With GW (G0W0@PBEsol), we obtain for GeSiC2 (space group P-4m2) (+2% biaxial strain in the (100) plane) a calculated band gap of 2.04 eV.
With HSE06 hybrid DFT, we obtain for Mg2OF2 (space group P-3m1) a calculated band gap of 7.00 eV.
With HSE06 hybrid DFT, we obtain for SnSr4S5 (space group I4/mmm) a calculated band gap of 1.16 eV.
Calculations on GaNH6 (space group P2_1/m) with HSE06+D3 yield a calculated band gap of 5.83 eV.
With HSE06 hybrid DFT, we obtain for PaSe2Cl (space group P2_1/m) a calculated band gap of 1.09 eV.
With r2SCAN meta-GGA, we obtain for NiLa2LiO6 (space group R-3) a calculated band gap of 0.00 eV.
With an optimally tuned hybrid with spin-orbit coupling, we obtain for elpasolite Cs2NaBiF6 (space group Fm-3m) a calculated band gap of 7.39 eV.
In experiments on TlCl (CsCl structure, Pm-3m), the band gap is 3.25 eV (4.2 K, indirect, X6+ to R6-). Calculations on TlCl (space group F-43m) with HSE06@PBE yield a calculated band gap of 4.12 eV.
With r2SCAN meta-GGA, we obtain for ScInO3 (space group R-3) a calculated band gap of 3.90 eV.
With r2SCAN+rVV10, we obtain for TiCuO3 (space group P4/nmm) a calculated band gap of 0.00 eV.
Experimentally, unstrained ZnCdSe2 (alloy, F-43m) has a band gap of 2.1 eV (experimental value quoted from Adachi's 2009 compilation). With DFT (PBEsol), we obtain for ZnCdSe2 (space group P-4m2) (-2% uniaxial strain along [001]) a calculated band gap of 0.75 eV.
Calculations on delafossite AgLuO2 with HSE06 hybrid DFT yield a calculated band gap of 3.52 eV.
Calculations on Hg2SiO4 (space group P42/n) with an optimally tuned hybrid with spin-orbit coupling yield a calculated band gap of 5.88 eV.
Calculations on UZr2B6 (space group P6/mmm) with DFT (PBE) yield a calculated band gap of 0.00 eV.
Calculations on CoLiK2F6 (space group Fm-3m) with HSE06 hybrid DFT yield a calculated band gap of 5.22 eV.
With HSE06 hybrid DFT, we obtain for Th2HgN2S2 (space group C2/m) a calculated band gap of 2.37 eV.
With HSE06 hybrid DFT, we obtain for CdPbTl2Se4 (space group I-42m) a calculated band gap of 0.46 eV.
With r2SCAN meta-GGA, we obtain for Ag5Sr (space group P6/mmm) a calculated band gap of 0.00 eV.
Calculations on MoZrGe2 (space group R-3m) (on the lattice of ZrTaGe2) with DFT (PBEsol) yield a calculated band gap of 0.00 eV.
In experiments on Si0.5Ge0.5 (alloy, amorphous), the optical gap is 1.43 eV (film, hydrogenated a-Si,Ge:H, about 50 at.% Ge, magnetron sputtered, Tauc plot). With DFT (PBE), we obtain for zinc-blende SiGe (-2.4% biaxial strain in the (001) plane) a calculated band gap of 0.34 eV.
With r2SCAN+U, we obtain for Ni2NaSbO6 (space group C2/m) a calculated band gap of 0.62 eV.
Measurements on SnCaO3 (orthorhombic perovskite, Pnma) find a band gap of 4.4 eV. Calculations on cubic perovskite SnCaO3 (space group Pm-3m) with r2SCAN meta-GGA yield a calculated band gap of 2.60 eV.
Calculations on Ca4In2Te5 (space group P-3m1) with HSE06 hybrid DFT yield a calculated band gap of 0.88 eV.
With GW (G0W0@PBE), we obtain for MgCN2 (space group R-3m) (+2.4% biaxial strain in the (0001) plane) a calculated band gap of 6.06 eV.